formula, space group, case, theory, remark, result, experiment
CoAlCrBSe₆, No. 143, -, r²SCAN+rVV10, -, formation energy from the elements -0.5 eV/atom, -
SiC, No. 194, -, r²SCAN+rVV10, -, mean atomic volume 15 A^3/atom, SiC (R3m): volume 10.35 Å³/atom (diffraction)
Ag₂RhF₈, No. 12, -, r2SCAN, -, largest on-site spin moment (sphere-integrated) 0.68 Bohr magnetons, -
YCo₂B₂, No. 70, -, r²SCAN-L, doubtful: it includes the strain energy of another functional's geometry, formation energy from the elements -0.5 eV/atom, -
MgNiCuSn, No. 216, -, BEEF-vdW, without LO-TO splitting, highest-frequency Γ mode without LO–TO splitting 245 cm^-1, -
Sr₂Hf₇O₁₆, No. 148, temperature: 600 K, r2SCAN, -, phonon thermal conductivity (κph) 3.2 W/m·K; lattice thermal conductivity κ_pure of isotopically pure material 3.2 W/m·K; lattice thermal conductivity at a crystallite size of 100 nm 2.6 W/m·K; thermal diffusivity due to phonons 1.0 mm²/s; constant-volume volumetric heat capacity ρc_v 3.08 MJ/(m³ K); Cv-weighted anharmonic phonon linewidth as % of frequency 5.1, -
MgPtNiIn, No. 216, under 4 GPa pressure, TM, -, mean atomic volume 15 A^3/atom, -
COTe, No. 160, uniaxial strain ε = +1% along [112̄0], vdW-DF-cx, doubtful, harmonic mean of the directional hole effective masses 1.575 m0, -
CaAu₆Si₂, No. 123, -, r2SCAN, -, electric field gradient Vzz at Ca -0.97 ×10²¹ V/m²; (Vxx − Vyy)/Vzz at the Ca site 0.00; Ca NQCC (absolute value) 0.956 MHz; highest NQR transition frequency for Ca 0.205 MHz; (Vxx − Vyy)/Vzz at the Si site 0.00, -
Ag₄C₂SO₅, No. 6, -, PBEsol, -, harmonic mean of the directional hole effective masses 0.881 m0; Hill shear modulus 9.97 GPa; VRH Young's modulus 28.05 GPa; maximum phonon frequency at Γ (simulation cell) 1582 cm^-1; ν (Hill average) 0.406; longitudinal sound velocity vl (polycrystalline) 3.320 km/s, -
AgBiF₄, No. 123, Hᵢ defect, r²SCAN with HSE06 band edges, -, (+1/−1) defect level above the top of the valence band 2.95 eV, -
AsTe₂, No. 12, -, r2SCAN, -, lowest optical phonon frequency at Γ (imaginary shown as negative) 30.05 cm^-1, -
BaCaHfZrO₆, No. 216, -, r2SCAN, -, O NQCC (absolute value) 1.32 MHz; highest NQR transition frequency for O 0.370 MHz, -
BaAgSi6, P4/mmm, -, PET-OMat-S (machine-learned potential), -, mean atomic volume 20 A^3/atom, -
Mn₂Te₂Se, No. 166, -, r²SCAN+SOC, -, orbital magnetic moment of selenium with spins along c 0.002 Bohr magnetons; orbital contribution to the Se magnetic moment with spins oriented along the a axis 0.004 Bohr magnetons, -
Mg3CdTe4, P-43m, -, r²SCAN+rVV10, -, formation energy from the elements -0.9 eV/atom, -
Ni₈Ge₂As, No. 71, -, r2SCAN, -, electric field gradient Vzz at Ge 0.20 ×10²¹ V/m²; (Vxx − Vyy)/Vzz at the Ge site 0.34; Ge NQCC (absolute value) 0.963 MHz; highest NQR transition frequency for Ge 0.159 MHz; electric field gradient Vzz at As -3.73 ×10²¹ V/m²; (Vxx − Vyy)/Vzz at the As site 0.15, -
Cu with Br in solid solution (450 K), -, -, r2SCAN, -, intergranular segregation free energy -1.16 eV; GB segregation energy at the energetically preferred site -1.35 eV; solute misfit volume 11.8 Å³, -
SrBi₂F₈, No. 12, conduction-band electrons, HSE06+SOC, -, maximum power factor per unit relaxation time (PF/τ) at 300 K 13 ×10¹⁰ W/(m K² s); maximum power factor per unit relaxation time (PF/τ) at 600 K 18 ×10¹⁰ W/(m K² s); maximum power factor per unit relaxation time (PF/τ) at 900 K 21 ×10¹⁰ W/(m K² s), -
Co₃FeF₁₂, No. 2, -, r²SCAN+U, -, "energy lowering from the most stable collinear to a non-collinear spin structure 7.3 meV per magnetic atom; stabilisation energy of non-collinear magnetic order at fixed crystal structure 6.6 meV per magnetic atom; energy gain of noncoplanar order over the lowest coplanar or collinear state 0.0 meV per magnetic atom; energy lowering from the trial's own spin structure to the most stable one found, whether collinear or non-collinear 7.3 meV per magnetic atom; angle between the nearest non-collinear spins 114 degrees; m_net per magnetic atom (spins free to rotate) 0.06 Bohr magnetons", -
Hf₃GeC, No. 63, -, r2SCAN, -, lightness in the CIE L*a*b* color space 71; a* value 0.00; b* coordinate in CIELAB colour space 0.00; colour coordinate C* (CIELAB) 0.00, -
Bi₂O₂ClBr, No. 99, "ultrathin sheet, 2 ML", HSE06@PBE, -, surface electron affinity (EA) 4.6 eV, -
B₃AsO₆, No. 5, temperature: 300 K, r2SCAN, -, phonon frequency below which 50% of the heat is carried 79 cm^-1; phonon frequency below which 90% of the heat is carried 516 cm^-1, -
LaYNiCu, Amm2, -, r2SCAN, -, width of the photon-energy range with hyperbolic dispersion 0.00 eV; mean interband ε″ (800–2500 nm) 40, -
Ca₂Cu₂In, No. 71, -, r2SCAN, -, lowest optical phonon frequency at Γ (imaginary shown as negative) 90.33 cm^-1, -
KTlBr₄, No. 52, -, r²SCAN+rVV10, -, convex hull distance ΔE_hull 0.0 meV/atom; energy of cohesion 2.61 eV/atom; D_calc 4.46 g/cm^3; SOC-corrected formation energy -1.065 eV/atom, -
Au₆GaSb₂, No. 12, -, r2SCAN, -, interband ε2 at 0.5 eV 116; interband ε2 at 0.75 eV 78; interband ε2 at 1 eV 53; interband ε2 at 1.25 eV 42; interband ε2 at 1.5 eV 40; interband ε2 at 2 eV 24, -
BaGeOF₄, No. 57, -, r2SCAN, -, frequency ω of the strongest infrared-active mode 699 cm^-1; intensity of the strongest infrared line 358 km/mol; IR intensity summed over all modes 2237 km/mol; maximum polar LO phonon wavenumber 852 cm^-1, -
PdAgZn₅, No. 74, -, r2SCAN, -, D(EF) 0.28 per eV per atom, -
La₅Nb₂O₁₂, No. 12, -, MACE-MPA-0 (machine-learned potential), -, Hill shear modulus 48.16 GPa; VRH Young's modulus 128.6 GPa; ν (Hill average) 0.335; longitudinal sound velocity vl (polycrystalline) 5.706 km/s; isotropic aggregate VS 2.843 km/s; Debye temperature from elastic constants 379.1 K, -
Hf3SnO8, I-42m, +1.2% biaxial strain in the (001) plane, PBEsol, -, lowest optical phonon frequency at Γ (imaginary shown as negative) 55.49 cm^-1; ε∞ (isotropic average) 5.186; isotropically averaged refractive index n(λ → ∞) 2.277; ne − no -0.117, -
CrB-type YGe, -, ε_biax = +0.8% in the (001) plane, HSE06, -, lowest optical phonon frequency at Γ (imaginary shown as negative) 107.8 cm^-1, -